Simulation summary

r²SCAN run on Na2EuF6 (space group Amm2) finished: valence band edge splitting ΔEv between spin channels = 0.19 eV, fully spin-polarised energy range at the bottom of the conduction band = 3.99 eV
r2SCAN+U+rVV10 run on orthorhombic MnCl2·H2O (space group Pnma, No. 62) finished: chlorine 3p occupation number per atom = 5.6, VBM-referenced center of mass of the occupied Cl 3p partial DOS = -2.51 eV
r2SCAN+rVV10 run on triclinic C4H6N2O4 (space group P-1, No. 2) finished: elastic stiffness constant C11 = 44.8 GPa, elastic stiffness constant C12 = 15.6 GPa, elastic stiffness constant C13 = 18.1 GPa, elastic stiffness constant C22 = 57.3 GPa, elastic stiffness constant C23 = 10.4 GPa, elastic stiffness constant C33 = 24.0 GPa
r2SCAN+rVV10 run on tetragonal La5SbTe4 (space group I4/mmm, No. 139), (112) slab finished: surface energy = 0.73 J/m^2
r2SCAN+rVV10 run on monoclinic Ca2RhSb2 (space group C2/m, No. 12) finished: plasma frequency ωp = 2.67 eV, root mean square (RMS) electron velocity on the Fermi surface = 3.91 ×10⁵ m/s, λ × ρ0 = 28.9 ×10⁻¹⁶ Ω m², minimum plasma frequency = 2.20 eV, Drude plasma energy (maximum over directions) = 3.31 eV, resistivity × MFP along the best axis = 21.6 ×10⁻¹⁶ Ω m²
r2SCAN+rVV10 run on ZrSi2(001) grown on Cu(110), fit 2 finished: ideal work of separation (W_sep) = 3.01 J/m^2, shortest interatomic distance across the interface = 2.22 Å, contact potential = -0.129 eV
r2SCAN+rVV10 shifted to the HSE06 gap run on orthorhombic C18H14N2O5 (space group Cmc2_1, No. 36) finished: refractive index na at 589 nm = 2.31, index of refraction for b-polarized light (589 nm) = 1.57, index of refraction for c-polarized light (589 nm) = 1.93
r²SCAN run on orthorhombic Sc5MgIn6 (space group Immm, No. 71) finished: DOS at EF = 0.49 per eV per atom
HSE run on brannerite cadmium metavanadate, silicon incorporated on the vanadium sublattice finished: (+/2+) thermodynamic transition level above the valence band edge = 0.66 eV, (+/2+) thermodynamic transition level below the conduction band edge = 3.03 eV, (−/+) thermodynamic transition level above the valence band edge = 1.58 eV, (−/+) thermodynamic transition level below the conduction band edge = 2.10 eV
r²SCAN run on tetragonal CaPdP (space group I4_1md, No. 109) finished: width of the photon-energy range with hyperbolic dispersion = 0.00 eV, ⟨ε2^inter⟩ (800–2500 nm) = 10
r²SCAN run on tetragonal ScMgZr (space group P4/nmm, No. 129) finished: DOS at EF = 0.94 per eV per atom
r2SCAN+rVV10 run on trigonal ordered K0.5Li0.5I0.5Cl0.5 (space group P3m1, No. 156) finished: in-plane (ab) hole effective mass = 1.3 m₀, effective hole mass along the crystallographic c axis = 13 m₀
r²SCAN run on tetragonal Mg4Pd3Sn8 (space group P-4m2, No. 115) finished: imaginary dielectric function ε2 (interband only) at 0.5 eV = 142, imaginary dielectric function ε2 (interband only) at 0.75 eV = 71, imaginary dielectric function ε2 (interband only) at 1 eV = 46, imaginary dielectric function ε2 (interband only) at 1.25 eV = 30, imaginary dielectric function ε2 (interband only) at 1.5 eV = 33, imaginary dielectric function ε2 (interband only) at 2 eV = 24
r²SCAN run on monoclinic Sc6As2PS3 (space group C2/m, No. 12) finished: imaginary dielectric function ε2 (interband only) at 3 eV = 7.3, imaginary dielectric function ε2 (interband only) at 5 eV = 7.6
rigid-ion Morse (force field) run on rhombohedral BTO, under uniaxial strain of +0.75% in the [11-20] direction (remark: doubtful) finished: volume per atom = 12.9 Å³ per atom; vs experimental value: unstrained BaTiO3 (R3m): volume = 12.84 Å³/atom (diffraction)
r2SCAN+rVV10 run on orthorhombic Tl2PtBr2Cl2 (space group Pmm2, No. 25) finished: conduction-band effective mass along b = 0.51 m₀, electron mass parallel to the c-axis = 0.51 m₀, effective electron mass in the a direction = 2.4 m₀
BEEF-vdW against the same mixture relaxed again run on cubic PdCuBe4 (space group F-43m, No. 216), compare: mixture finished: E(compound) − E(competing-phase mixture) in BEEF-vdW = -9 meV per atom
r2SCAN+rVV10 with HSE06 band edges run on Bi2O2(TeO3) (space group Aem2), Fe on Te's site finished: (0/2+) thermodynamic transition level above the valence band edge = 1.29 eV, (0/2+) thermodynamic transition level below the conduction band edge = 1.85 eV, (2−/−) thermodynamic transition level above the valence band edge = 2.08 eV, (2−/−) thermodynamic transition level below the conduction band edge = 1.06 eV
r2SCAN+rVV10 run on P4/nmm BiOI(001) on R-3m NaInS2(10-14) finished: ideal work of separation (W_sep) = 0.310 J/m^2, shortest interatomic distance across the interface = 3.29 Å, interface dipole barrier = -0.372 eV
r2SCAN+rVV10 run on monoclinic Tl3U2PuS6 (space group C2/m, No. 12) finished: calculated minimum direct band gap = 0.13 eV
r2SCAN+rVV10 run on GaPO4(10-12) grown on BeSiN2(010) finished: ideal work of separation (W_sep) = 1.77 J/m^2, shortest interatomic distance across the interface = 1.65 Å, interface dipole barrier = 1.72 eV
r2SCAN with HSE06 band edges run on cubic Mg6ZrO8 (space group Fm-3m, No. 225), zirconium on the magnesium site (remark: The perfect crystal gains by a distortion that a defect or a carrier set off in another calculation, so it is probably unstable at 0 K, and these numbers are for the undistorted form) finished: zero-phonon line (ZPL) for hole capture at q = +1 = 4.51 eV, E_rel (h⁺ capture at q = +1) = 1.41 eV, mean phonon energy ħω for hole capture at q = +1 = 66 meV, lower bound on the HR factor for hole capture at charge +1 = 21.2, luminescence band maximum for radiative capture of a hole by the defect with charge +1 = 3.10 eV
WC run on InGa4AlP6 (space group Pmm2) (remark: doubtful) finished: effective mass of electrons = 0.32 m₀
r2SCAN+SOC run on tetragonal TiMn4Al3 (space group P4/mmm, No. 123) finished: spin magnetization = 1.14 T
r²SCAN run on monoclinic Ba3Ti4Nb4O21 (space group C2/c, No. 15) finished: me* at 4° from c = 0.64 m₀, conduction-band effective mass along b = 0.92 m₀, mn* at 4° to the bc-plane normal = 0.96 m₀
LDA run on YTaGe (space group P4/nmm) finished: density = 9.49 g/cm3, ΔE vs. competing phases = 8 meV per atom, total density of states (TDOS) at EF = 0.92 per eV per atom
r2SCAN+SOC run on Li3VO4·6H2O (space group R3), electrons (remark: The electrons are so heavy that they may hop rather than move in bands, which the calculation assumes) finished: maximum S²σ/τ at 300 K = 5.6 ×10¹⁰ W/(m K² s), maximum S²σ/τ at 600 K = 3.5 ×10¹⁰ W/(m K² s), maximum S²σ/τ at 900 K = 2.5 ×10¹⁰ W/(m K² s)
HSEsol run on cubic ordered Mg0.125Cd0.875Te (space group F-43m, No. 216) finished: net magnetic moment μ = 0.00 μ_B/atom
r²SCAN run on rhombohedral NaMg4P3 (space group R-3m, No. 166) finished: E_above_hull = 35 meV per atom, cohesive energy per atom = 3.03 eV atom⁻¹, density = 2.07 g/cm3
r²SCAN run on orthorhombic Sc3Ni2Si3 (space group Cmcm, No. 63) finished: imaginary dielectric function ε2 (interband only) at 3 eV = 13, imaginary dielectric function ε2 (interband only) at 5 eV = 8.9
r2SCAN+U run on monoclinic CaNiRhO4 (space group C2/c, No. 15) finished: plasma frequency ωp = 0.49 eV, root mean square (RMS) electron velocity on the Fermi surface = 0.93 ×10⁵ m/s, λ × ρ0 = 215 ×10⁻¹⁶ Ω m², minimum plasma frequency = 0.37 eV, Drude plasma energy (maximum over directions) = 0.60 eV, resistivity × MFP along the best axis = 173 ×10⁻¹⁶ Ω m²
r²SCAN run on tetragonal Au4In3Sn (space group I4/mmm, No. 139) finished: Bader partial charge averaged over Au sites = -0.78 e, Bader partial charge averaged over In sites = 0.78 e, Bader partial charge averaged over Sn sites = 0.77 e